Calculated properties

Crystal & Symmetry & Functional & Result & experimental value \\
\hline
BiSn2In & I-42d & r²SCAN+rVV10 & G-modulus 16.2 GPa; E 42.7 GPa; ν 0.32; volumetric mass density 6.32 g/cm^3; incompressibility K 39.4 GPa; universal anisotropy index A^U 0.56 & - \\
BaAg2SnSe3S & P1 & r²SCAN+rVV10 & G-modulus 15.5 GPa; E 40.8 GPa; ν 0.32; volumetric mass density 5.69 g/cm^3; incompressibility K 35.3 GPa; universal anisotropy index A^U 0.57 & - \\
V7Mo2 & C2/m & DFT-r2SCAN & G-modulus 39.7 GPa; E 112 GPa; ν 0.41; volumetric mass density 7.36 g/cm^3; incompressibility K 198 GPa; universal anisotropy index A^U 2.6 & - \\
orthorhombic-I zirconia & Pbca & DFT-r2SCAN & G-modulus 112 GPa; E 288 GPa & ZrO2 (monoclinic, P21/c): shear modulus = 97 GPa (polycrystal, extrapolated to zero porosity); ZrO2 (phase not stated): Young's modulus = 200 GPa (structural ceramic) \\
AlZnRh2 & P4/mmm & DFT-r2SCAN & G-modulus 105 GPa; E 270 GPa & - \\
AlZrN2 & P4/mmm & DFT-r2SCAN & G-modulus 138 GPa; E 346 GPa & - \\
CoErSi & Pnma & DFT-r2SCAN & G-modulus 67.6 GPa; E 168 GPa; ν 0.24; volumetric mass density 8.69 g/cm^3; incompressibility K 106 GPa; universal anisotropy index A^U 0.89 & - \\
SnTiF6 & C2 & DFT-PBEsol & G-modulus 11 GPa; E 27 GPa & - \\
Sr2LaTa3O11 & Immm & DFT-r2SCAN & G-modulus 72.9 GPa; E 185 GPa; ν 0.27; volumetric mass density 7.04 g/cm^3; incompressibility K 124 GPa; universal anisotropy index A^U 1.1 & - \\
Sr2Pd6AlP & R-3m & DFT-r2SCAN & G-modulus 24.6 GPa; E 67.8 GPa; ν 0.38; volumetric mass density 7.12 g/cm^3; incompressibility K 93.7 GPa; universal anisotropy index A^U 1.2 & - \\
rock-salt tin telluride & - & r²SCAN+rVV10 & G-modulus 32 GPa; E 78 GPa & shear modulus = 20.8 GPa (isotropic average of measured elastic constants), Young's modulus = 51.2 GPa (ultrasonic pulse echo) \\
RhSrBN & P4/nmm & DFT-r2SCAN & G-modulus 60.9 GPa; E 158 GPa; ν 0.30; volumetric mass density 6.28 g/cm^3; incompressibility K 129 GPa; universal anisotropy index A^U 0.99 & - \\
GeSi11C12 & P31m & DFT-r2SCAN & G-modulus 199 GPa; E 460 GPa & - \\
La2Pt4CuZn3 & P-4m2 & DFT-r2SCAN & G-modulus 27.7 GPa; E 77.3 GPa; ν 0.40; volumetric mass density 11.6 g/cm^3; incompressibility K 122 GPa; universal anisotropy index A^U 0.15 & - \\
FeMn3N4 & I-42m & DFT-r2SCAN & G-modulus 52.0 GPa; E 140 GPa; ν 0.35; volumetric mass density 5.21 g/cm^3; incompressibility K 154 GPa; universal anisotropy index A^U 0.70 & - \\
SrCdSe2O6 & P2_1/c & DFT-r2SCAN & G-modulus 16.7 GPa; E 43.2 GPa; ν 0.29; volumetric mass density 4.59 g/cm^3; incompressibility K 33.4 GPa; universal anisotropy index A^U 1.1 & - \\